DFT results

We ran DFT-r2SCAN on ScAg2 (I4/mmm) (remark: metallic, and in good metals electrons carry most of the heat) and found that its κel at room temperature from the Wiedemann–Franz relation is 79 W/(m·K), its bulk-to-shear modulus ratio is 2.46, its speed of longitudinal sound waves is 4.43 km s⁻¹, its transverse sound velocity is 2.27 km s⁻¹, its mean sound speed is 2.55 km s⁻¹, its TD is 286 K and its κph,min is 0.71 W/(m·K).
We ran r²SCAN+rVV10 on Cl6 Gd1 Li1 Tl2 (P-1) and found that its electric field gradient (EFG) Vzz at gadolinium nuclei is 1.67 ×10²¹ V/m², its η of the EFG at Gd is 0.11, its Gd quadrupolar coupling constant CQ (absolute value) is 51.2 MHz and its maximum gadolinium nuclear quadrupole resonance (NQR) frequency is 25.6 MHz.
When SrNiGe (Pnma) is calculated with DFT-r2SCAN, the ħω_max is 40 meV.
Measurements on In (I4/mmm) find a volume of 26.02 Å³/atom (diffraction). We ran DFT-PBEsol on In (indium metal) (R-3m) and found that its atomic volume is 32.2 Å³/atom.
We ran DFT-r2SCAN on full-Heusler Ni2HfSn (Fm-3m) and found that its interband contribution to ε2 at 3 eV is 17 and its interband contribution to ε2 at 5 eV is 14.
When Pt3 W1 (P63/mmc) (on the lattice of WRh3) is calculated with DFT-r2SCAN, the reflectivity R(λ = 589 nm) is 59.98 %, the refractive index n (λ = 589 nm) is 4.010, the k (589 nm) is 3.870, the refractive index n (λ = 193 nm) is 1.344 and the k (193 nm) is 2.349.
When zirconium tin carbide MAX phase (P63/mmc) is calculated with PBEsol + spin-orbit coupling, the ħω_max is 72 meV.
When Pd3 Se4 U1 (Pm-3n) is calculated with DFT-r2SCAN, the shear modulus G is 26 GPa and the modulus of elasticity is 70 GPa.
We ran r²SCAN + spin-orbit coupling on electron carriers in tetragonal perovskite strontium tantalum oxynitride (remark: The undoped crystal's own electrons and holes change the coefficient by 10 μV/K or more up to 10¹⁸ per cm³ at 900 K, and the second set's often at heavier doping and lower temperature too. Those values hang on the gap, and on giving electrons and holes the same relaxation time. r2SCAN usually makes a gap too narrow. HSE06 gives these bands a gap of 1.94 eV) and found that its peak relaxation-time-normalized power factor at room temperature is 23 ×10¹⁰ W/(m K² s), its peak relaxation-time-normalized power factor at 600 K is 61 ×10¹⁰ W/(m K² s) and its peak relaxation-time-normalized power factor at 900 K is 96 ×10¹⁰ W/(m K² s).
We ran DFT (LDA) on K2 Pd1 S2 (Cmc21) and found that its average electron effective mass is 0.71 m₀.
We ran DFT-HSE06 on a B-for-Zn substitution in Be1 S2 Zn1 (I-42d) (1 in 8) and found that its theoretical largest Eg near the Fermi energy is 3.301 eV, its theoretical energy gap between occupied and unoccupied states is 0.000 eV and its highest spin magnetic moment among all atomic sites is 0.206 Bohr magnetons.
We ran r²SCAN + spin-orbit coupling on electrons in MoO3-II (P21/m) and found that its S at carrier concentration 1e+18 cm⁻³ and T = 600 K is -685 uV/K, its S at carrier concentration 1e+19 cm⁻³ and T = 600 K is -487 uV/K, its S at carrier concentration 1e+20 cm⁻³ and T = 600 K is -291 uV/K and its S at carrier concentration 1e+21 cm⁻³ and T = 600 K is -114 uV/K.
When O12 Te1 Tl6 (R-3) is calculated with r²SCAN + spin-orbit coupling (remark: The undoped crystal's own electrons and holes change the coefficient by 10 μV/K or more up to 10²⁰ per cm³ at 300 K, up to 10²¹ at 600 K and up to 10²¹ at 900 K, and the second set's often at heavier doping and lower temperature too. Those values, of which some even have their sign reversed, hang on the gap, and on giving electrons and holes the same relaxation time. r2SCAN usually makes a gap too narrow. HSE06 gives these bands a gap of 0.81 eV; The holes are so heavy that they may hop rather than move in bands, which the calculation assumes), the undoped a-axis Seebeck coefficient at room temperature is -130 uV/K, the undoped a-axis Seebeck coefficient at 600 K is -102 uV/K, the undoped a-axis Seebeck coefficient at 900 K is -95 uV/K, the thermoelectric power of the undoped crystal parallel to the c axis at room temperature is -120 uV/K, the thermoelectric power of the undoped crystal parallel to the c axis at 600 K is -95 uV/K and the thermoelectric power of the undoped crystal parallel to the c axis at 900 K is -90 uV/K.
When K2 Mg1 Sn1 (P63/mmc) is calculated with DFT-r2SCAN, the theoretical direct band gap is 0.09 eV.
We ran r²SCAN+rVV10 on In2Te5 (I4/m) and found that its splitting of the top two valence bands is 0.23 eV.
When Ga3AlP2As2 (P3m1) is calculated with DFT (LDA), the theoretical min. direct gap is 0.890 eV.